Computed values

compound & symmetry & functional & remark & heat of formation [eV per atom] & lab value \\
\hline
6R-PbI$_2$ & - & rev-vdW-DF2 & - & -0.60 & PbI2 (trigonal, P-3m1): formation enthalpy = -175.5 kJ/mol (298 K) \\
BaTe & Cmcm & r2SCAN+rVV10 & - & -2.01 & BaTe (Fm-3m): formation enthalpy = -64.4 kcal/mol, or -1.4 eV/atom (298 K) \\
InPS$_4$ & I$\bar{4}$ & optB86b-vdW & - & -0.39 & - \\
MnV$_2$O$_6$ & I4/mmm & DFT-PBE & - & -2.21 & MnV2O6 (C2/m): formation enthalpy = -477.9 kcal/mol (298 K, calorimetry) \\
MgCdZnS$_3$ & P3m1 & r2SCAN+D3(BJ) & doubtful: it includes the strain energy of another functional's geometry & -1.18 & - \\
NaYSe$_2$ & R$\bar{3}$m & hybrid DFT (HSE06) & - & -1.93 & - \\
Na$_5$LuW$_4$O$_{16}$ & C2/m & DFT (r2SCAN) & - & -2.43 & - \\
LiNdTi$_2$O$_6$ & Pbcm & DFT (r2SCAN) & - & -3.31 & - \\
Co2Ni & P-3m1 & DFT (LDA) & doubtful: it includes the strain energy of another functional's geometry & 0.01 & - \\
ZrW$_8$Al & P4/m & DFT-PBE & - & 0.05 & - \\
RbPb$_2$F$_5$ & I4/mcm & r2SCAN+rVV10 & - & -2.62 & - \\
BaPbLaFeO$_6$ & Pc & r2SCAN+U & - & -2.37 & - \\
MgNi$_3$In$_2$ & P6/mmm & DFT (r2SCAN) & - & -0.16 & - \\
Os$_2$VAl & Fm$\bar{3}$m & DFT (r2SCAN) & - & -0.57 & - \\
CaAg & Cmcm & DFT (r2SCAN) & - & -0.31 & formation enthalpy = -56 kJ/mol (by solution calorimetry) \\
LuPt$_2$Te$_6$ & P$\bar{3}$m1 & rev-vdW-DF2 & - & -0.60 & - \\
B2 RuSi & - & optB88-vdW & - & -0.41 & RuSi (phase not stated): formation enthalpy = -84.5 kJ/mol (298 K) \\
K2PdBr4 & P4/mmm & TPSS & doubtful: it includes the strain energy of another functional's geometry & -1.24 & formation enthalpy = -908.8 kJ/mol \\
La$_2$MnPtO$_6$ & R$\bar{3}$ & DFT (r2SCAN) & - & -2.54 & - \\
V3O2F4 & P41212 & r2SCAN+rVV10 & - & -3.03 & - \\
ScAlF$_6$ & R$\bar{3}$ & r2SCAN+rVV10 & - & -4.10 & - \\
tetragonal YOCl & P4/nmm & r2SCAN+D4 & - & -3.49 & formation enthalpy = -1005 kJ/mol (powder, 298 K, solution calorimetry in 4 N HCl) \\
NaHS & R3m & DFT (r2SCAN) & - & -0.81 & NaHS (R-3m): formation enthalpy = -56.5 kcal/mol (298 K) \\
RbICl$_4$ & I4/mcm & DFT-PBE & - & -0.90 & - \\
lepidocrocite-type VO(OH) & Cmc2$_1$ & r2SCAN+D4 & - & -2.08 & - \\
CrS & Pbcm & hybrid DFT (HSE06) & - & -0.94 & CrS (phase not stated): formation enthalpy = -155.7 kJ/mol, or -0.8069 eV/atom (298 K) \\
KCaRh$_4$As$_4$ & Cmmm & DFT (r2SCAN) & - & -0.74 & - \\
perovskite CaZrS$_3$ & - & r2SCAN+rVV10 & - & -2.05 & - \\
CsLaTiO$_4$ & P2$_1$ & hybrid DFT (HSE06) & - & -3.03 & - \\
RbAgF$_6$ & R$\bar{3}$ & DFT (r2SCAN) & - & -1.49 & - \\
CaGa4O7 & C2/c & r2SCAN+rVV10 & - & -2.34 & - \\
SmRhP & I4$_1$md & DFT (r2SCAN) & - & -1.39 & - \\